DFT results

| Compound | Symmetry | Case | Method | Volume [Å^3/atom] | experiment |
|---|---|---|---|---|---|
| monoclinic NaLi(BF₄)₂ | Cm, monoclinic | NSP calculation | GGA-PBE | 12.9 | - |
| hexagonal La2O2S | P-3m1 | +1.5% biaxial strain in the (0001) plane | PET-OMAD-S+D3(BJ) (machine-learned potential) | 19.4 | unstrained La2O2S (P-3m1): volume = 19.70 Å³/atom (diffraction) |
| orthorhombic CoAlSi | Pnma, orthorhombic | - | r2SCAN meta-GGA | 12.5 | - |
| orthorhombic NiBe₃Al₂ | Cmcm, orthorhombic | - | r2SCAN meta-GGA | 10.3 | - |
| trigonal Li₃Sc(BO₃)₂ | P3̄, trigonal | - | r2SCAN meta-GGA | 9.5 | Li3Sc(BO3)2 (P21/c): volume = 9.69 Å³/atom (293 K, diffraction) |
| 2H-SiC | - | +4.5% equibiaxial strain in (101̄0) | Tersoff (force field) | 11.1 | unstrained SiC (P63mc): volume = 10.34 Å³/atom (diffraction) |
| diamond-cubic Ge | Fd3̄m, cubic | - | r2SCAN meta-GGA | 22.9 | volume = 22.64 Å³/atom (298 K, diffraction) |
| tetragonal Li₂Hg₃PbBi₄ | P4mm, tetragonal | - | r2SCAN+rVV10 | 26.3 | - |
| rhombohedral SrAg₄As₂ | R3̄m, rhombohedral | - | r2SCAN meta-GGA | 21.0 | - |
| rhombohedral LiTi₂AsTe₂ | R3̄m, rhombohedral | - | r2SCAN+rVV10 | 20.7 | - |
| triclinic Bi₂MnO₃F₃ | P1̄, triclinic | - | r2SCAN+rVV10 | 13.4 | - |
| Ba5LaBi3 | Fmmm | - | GGA-PBE | 43.9 | - |
| monoclinic CaCN₂ | C2/m, monoclinic | - | DFT-LDA | 13.7 | CaCN2 (R-3m): volume = 14.54 Å³/atom (diffraction) |
| MgAl₂O₄ spinel | - | at p = 3 GPa | PET-OMAD-S (machine-learned potential) | 9.4 | MgAl2O4 (Fd-3m) at ambient pressure: volume = 9.87 Å³/atom (diffraction) |
| hexagonal IrCuAl₂ | P6̄m2, hexagonal | - | DFT-LDA | 13.5 | - |
| monoclinic Cs₂Ti₅O₁₁ | C2/m, monoclinic | - | r2SCAN meta-GGA | 15.0 | - |
| rock-salt ZrC | Fm-3m | at 3 GPa | r2SCAN meta-GGA | 12.9 | ZrC (Fm-3m) at ambient pressure: volume = 12.98 Å³/atom (298 K, diffraction) |
| trigonal AcSiBr | P3̄m1, trigonal | - | GGA-PBE | 32.9 | - |
| rhombohedral KYS₂ | R3̄m, rhombohedral | at p = 2 GPa | PET-OMat-S+D3(BJ) (machine-learned potential) | 24.2 | KYS2 (R-3m) at ambient pressure: volume = 25.54 Å³/atom (293 K, diffraction) |
| orthorhombic Pr₂Cr₂Si₄C | Cmmm, orthorhombic | NSP calculation | GGA-PBE | 16.4 | - |
| orthorhombic Cu₂ZnGeTe₄ | Pmm2, orthorhombic | - | r2SCAN+rVV10 | 26.9 | - |
| trigonal Be₂ZnP₂ | P3̄m1, trigonal | - | r2SCAN meta-GGA | 13.6 | - |
| rock-salt CaSe | Fm3̄m, cubic | -1.2% equibiaxial strain in (001) | DFT-LDA | 24.1 | - |
| RbPN2 | Fd-3m | - | r2SCAN meta-GGA | 13.2 | - |